Calculated properties

K₂RaSnTe₄ (#121) by r2SCAN+rVV10 (remark: has imaginary modes; without LO-TO splitting) => top zone-centre optical mode 174 cm-1
Sr₃CuAg₂As₃ (#155) by PET-OMat-S (machine-learned potential) (remark: without LO-TO splitting) => top zone-centre optical mode 208 cm-1
Rb2KTeH (P4/mmm), +3% uniaxial strain along [100], other dimensions held by SG4 (remark: without LO-TO splitting) => top zone-centre optical mode 684 cm-1
Lu₂MnIr₄As₃ (#115) by SevenNet-l3i5 (machine-learned potential) (remark: not the ground state; doubtful: it relaxed to a cell whose proportions differ from the given one's by over 8%; without LO-TO splitting) => top zone-centre optical mode 305 cm-1
Nb₃Ge₂Sn (#156) by r²SCAN (remark: without LO-TO splitting) => top zone-centre optical mode 256 cm-1
zinc-blende GaN (F-43m), at 4 GPa by PBEsol (remark: without LO-TO splitting) => top zone-centre optical mode 550 cm-1; vs expt.: GaN (F-43m) at ambient pressure: highest zone-centre phonon = 552 cm⁻¹